{"formula": "2H-MoS2", "case": "silicon at the molybdenum position, Δμ at the growth limit of lowest defect ΔHf", "xc": "r2SCAN+rVV10 with HSE06 band edges", "formation energy with Fermi level in mid gap [eV]": 3.26}
{"formula": "Br2H2U", "sg": "C2/m", "xc": "r2SCAN+rVV10 shifted to the HSE06 gap", "refractive index at long wavelengths": 2.29, "electronic permittivity": 5.26, "refractive index at 589 nm": 2.43, "birefringence at long wavelengths": 0.180, "birefringence at 589 nm": 0.288, "onset of direct absorption at 1 per μm [eV]": 2.71}
{"formula": "CoO3Zn", "sg": "C2/c", "xc": "r2SCAN+U", "bulk modulus [GPa]": 176}
{"formula": "Ag4Au4Sn", "sg": "I4/mmm", "xc": "r2SCAN", "interband ε2 (0.5 eV)": 83, "interband ε2 (0.75 eV)": 67, "interband ε2 (1 eV)": 37, "interband ε2 (1.25 eV)": 29, "interband ε2 (1.5 eV)": 18, "interband ε2 (2 eV)": 8.5}
{"formula": "Ga2TiV5", "sg": "P-4m2", "xc": "r2SCAN + spin-orbit coupling", "magnetic anisotropy constant [MJ/m³]": 0.11, "spin magnetisation [T]": 0.15}
{"formula": "K4AuO4", "sg": "I4/m", "xc": "HSE06", "calculated least direct gap [eV]": 1.02}
{"formula": "HfSSe3Sn", "sg": "Pm", "case": "freestanding sheet, 1 monolayer", "xc": "r2SCAN+D3(BJ)", "cleavage energy [J/m²]": 0.30}
{"formula": "wolframite-type ScNbO4", "sg": "P2/c", "xc": "DD-PBE0", "calculated band gap [eV]": 5.24, "observed": "band gap = 4.8 eV (monoclinic wolframite-type, powder, UV-vis diffuse reflectance)"}
{"formula": "CaCdSi", "sg": "P4/nmm", "xc": "LDA", "volume [Å³ per atom]": 21.9}
{"formula": "C4H12F6N2Si", "sg": "C2/c", "xc": "r2SCAN+rVV10", "calculated band gap [eV]": 7.69}
{"formula": "AsLuPd5", "sg": "P4/mmm", "xc": "r2SCAN", "plasma frequency [eV]": 3.09, "rms Fermi velocity [×10⁵ m/s]": 5.07, "resistivity times mean free path [×10⁻¹⁶ Ω m²]": 29.7, "lowest plasma frequency [eV]": 2.95, "highest plasma frequency [eV]": 3.35, "resistivity times mean free path along best axis [×10⁻¹⁶ Ω m²]": 29.2}
{"formula": "non-crystalline Si0.58N0.3H0.12 (2.165 g/cc)", "xc": "r2SCAN+rVV10", "remark": "a learned potential made the glass; this method failed its lab check; its conductivities tend to be low", "Allen-Feldman thermal conductivity (100 K) [W/(m K)]": 0.370, "Allen-Feldman thermal conductivity (150 K) [W/(m K)]": 0.519, "Allen-Feldman thermal conductivity (200 K) [W/(m K)]": 0.614, "Allen-Feldman thermal conductivity (250 K) [W/(m K)]": 0.676, "Allen-Feldman thermal conductivity (400 K) [W/(m K)]": 0.769, "Allen-Feldman thermal conductivity (500 K) [W/(m K)]": 0.798}
{"formula": "B2Mo3", "sg": "P4/mbm", "xc": "r2SCAN", "thermal pressure at 300 K (a) [MPa/K]": 5.5, "thermal pressure at 300 K (b) [MPa/K]": 5.5, "thermal pressure at 300 K (c) [MPa/K]": 5.6}
{"formula": "InLaN2", "sg": "Pna2_1", "case": "magnesium at the indium position", "xc": "the study of a defect (r2SCAN, against HSE06's band edges)", "defect's formation energy in mid-gap, under the growth that favours it [eV]": 1.00}
{"formula": "InPt2SbSr", "sg": "P2_1/m", "xc": "r2SCAN", "mean Bader basin volume (Sr) [Å³]": 19.1, "mean Bader basin volume (Pt) [Å³]": 26.6, "mean Bader basin volume (In) [Å³]": 20.9, "mean Bader basin volume (Sb) [Å³]": 22.7}
{"formula": "Ag2Ga2STe3", "sg": "P3m1", "case": "using the In2Ga2STe3 cell parameters", "xc": "rVV10", "calculated band gap [eV]": 0.00}
{"formula": "Br3CaIn", "sg": "Cmcm", "case": "mobile electrons", "xc": "HSE06 + spin-orbit coupling", "highest power factor over relaxation time (300 K) [×10¹⁰ W/(m K² s)]": 12, "highest power factor over relaxation time (600 K) [×10¹⁰ W/(m K² s)]": 28, "highest power factor over relaxation time (900 K) [×10¹⁰ W/(m K² s)]": 40}
{"formula": "Ba2Ga5Zn", "sg": "Cmcm", "xc": "r2SCAN", "resistivity times mean free path along worst axis [×10⁻¹⁶ Ω m²]": 89.3}
{"formula": "LiO30Ti12Zn5", "sg": "Cm", "xc": "r2SCAN", "remark": "the magnetic order is undecided", "net magnetic moment [μB per atom]": 0.02}
{"formula": "CoRh4 (10-11) surface", "sg": "R-3m", "case": "d_slab = 6.9 Å", "xc": "PBEsol", "surface energy [J/m²]": 2.76}
{"formula": "HfZn4", "sg": "Imma", "xc": "r2SCAN", "electrons per atom (filled shells, Hf 5d)": 4.1, "band centre from the Fermi level (filled shells, Hf 5d) [eV]": -1.99, "electrons per atom (filled shells, Zn 3d)": 10, "band centre from the Fermi level (filled shells, Zn 3d) [eV]": -7.42}
{"formula": "Cu2Se", "sg": "Pn-3m", "xc": "r2SCAN0", "volume [Å³ per atom]": 23.5, "observed": "Cu2Se (F-43m): volume = 16.60 Å³/atom (diffraction)"}
{"formula": "Ba2NiZrS5", "sg": "Cmc21", "xc": "r2SCAN+rVV10", "electrons per atom (filled shells, Ba 5p)": 6.0, "band centre from the valence band top (filled shells, Ba 5p) [eV]": -12.58, "electrons per atom (filled shells, Ni 3d)": 8.4, "band centre from the valence band top (filled shells, Ni 3d) [eV]": -2.87, "electrons per atom (filled shells, Zr 4d)": 2.6, "electrons per atom (filled shells, S 3p)": 5.0}
{"formula": "CsNO2", "sg": "Amm2", "xc": "LAK", "volume [Å³ per atom]": 20.0}